## Li3P in Pm-3n
M06-HF results
computed direct gap Eg,dir: 5.442 eV

## Hf2Ru3Sn in P-3m1
rev-vdW-DF2 results
computed direct gap Eg,dir: 0.249 eV

## α-calcium difluoride, uniaxial strain ∥ [110]: -0.75%
DFT-LDA results
computed direct gap Eg,dir: 7.233 eV
experiment: unstrained CaF2 (Fm-3m): smallest direct gap 12.1 eV (far-UV reflectance)

## ZnScAlSe₃Te in P1, cell parameters taken from ZnGaAlSe₃Te
r2SCAN0 results
computed direct gap Eg,dir: 3.606 eV

## CBr3F in Pnma, at 4.5 GPa
DD-RSH-CAM results
computed direct gap Eg,dir: 5.915 eV

## gallium mononitride (GaN), shear strain of +1.5% between the [0001] and [1-100] directions
HSE06 hybrid DFT results
computed direct gap Eg,dir: 3.163 eV
experiment: unstrained GaN (2H, P63mc): band gap 3.4 eV

## In₂GaAlN₄ in Amm2, +1% strain along the [100] axis, no transverse cell relaxation
HSE06 hybrid DFT results
computed direct gap Eg,dir: 1.829 eV
median photon energy hν for optical transitions: 7.975 eV
E_strain: 1.218 meV atom⁻¹
uniaxial normal stress (compression negative): 3.094 GPa

## Pb₂OPo in P4/nmm
r2SCAN meta-GGA results
computed direct gap Eg,dir: 1.038 eV

## SnCd₂Zn₂Te₅ in R3m
DD-PBE0 results
computed direct gap Eg,dir: 1.317 eV

## Hg3S2Se in P31m
HSE06 hybrid DFT results
computed direct gap Eg,dir: 0.233 eV

## HfZrTiS3Se3 in Cm
HSE06+D3(BJ) results
computed direct gap Eg,dir: 1.057 eV
median photon energy hν for optical transitions: 3.692 eV

## FeC₆Ge₂N₆ in P-3, cell parameters taken from FeC₆Sn₂N₆
HSE06 hybrid DFT results
computed direct gap Eg,dir: 5.302 eV

## ordered Hf₀.₇₅Zr₀.₂₅O₂ in P-4m2
GLLB-SC results
computed direct gap Eg,dir: 7.555 eV

## Nb₂O₂IBr₃ in P1
HSE06 hybrid DFT results
computed direct gap Eg,dir: 1.920 eV

## CaSnN₂ in I-42d
AK13 results
computed direct gap Eg,dir: 2.403 eV
experiment: CaSnN2 (R-3m): band gap 2.3 eV (UV-vis diffuse reflectance)

## PbSi₅ in C2/m, ε_biax = -1.2% in the (001) plane
r2SCAN meta-GGA results
remark: doubtful: the gap is so narrow that the bands may be crossed or inverted
computed direct gap Eg,dir: 0.083 eV

## Sr3Bi2O4Te2 in R-3m
r2SCAN+D3(BJ) results
computed direct gap Eg,dir: 1.814 eV

## CsMg₄Sb₃ in P4/mmm
rSCAN results
computed direct gap Eg,dir: 1.390 eV

## C3S (Ca₃SiO₅) in P-43m
r2SCAN+rVV10 results
computed direct gap Eg,dir: 3.932 eV

## LiZrIrSi in F-43m, cell parameters taken from LiTiIrSi
TPSS results
computed direct gap Eg,dir: 2.139 eV

## Rb₂PdNiH₆ in P-3m1
HSE06 hybrid DFT results
computed direct gap Eg,dir: 0.678 eV
G_VRH: 11.62 GPa
modulus of elasticity (Hill average): 30.26 GPa
single-crystal elastic constant C11: 35.58 GPa
single-crystal elastic constant C12: 12.78 GPa
single-crystal elastic constant C13: 6.62 GPa

## RbK2Cu3Sb2 in R-3m, on the lattice of RbK2Cu3As2
r2SCAN meta-GGA results
computed direct gap Eg,dir: 1.118 eV

## Li2CdSiS4 in I-42m
HSE06 hybrid DFT results
computed direct gap Eg,dir: 3.969 eV
experiment: Li2CdSiS4 (Pmn21): band gap 3.76 eV

## lead disulfide (PbS₂) in P6₃mc
HSE12s results
computed direct gap Eg,dir: 0.956 eV
directionally averaged hole effective mass (harmonic mean): 1.097 m0

## AgCuSc₂Se₄ in I-4, under 4 GPa pressure
r2SCAN meta-GGA results
computed direct gap Eg,dir: 1.731 eV

## Li2CdSiSe4 in I-42m
optB86b-vdW+U results
computed direct gap Eg,dir: 1.857 eV

## CsK₂Br₃ in Immm, under 4 GPa pressure
revM06 results
computed direct gap Eg,dir: 7.190 eV

## InAlSTe in Pm, -1% biaxial strain in the (001) plane
r2SCAN0 results
computed direct gap Eg,dir: 2.803 eV

## In₄S₄TeSe in Imm2
HSE06 hybrid DFT results
computed direct gap Eg,dir: 2.473 eV

## BeZn₃S₄ in P-43m, uniaxial strain ∥ [001]: +1.6%
HSEsol results
computed direct gap Eg,dir: 3.828 eV

## ordered CdS₀.₈Te₀.₂ in I-4m2
r2SCAN meta-GGA results
computed direct gap Eg,dir: 0.953 eV
experiment: CdS0.8Te0.2 (alloy, wurtzite, P63mc): optical gap 2.0 eV (film, direct allowed transition, optical transmission)

## Ag2GeCdCl6 in R3
DD-r2SCANH results
computed direct gap Eg,dir: 4.793 eV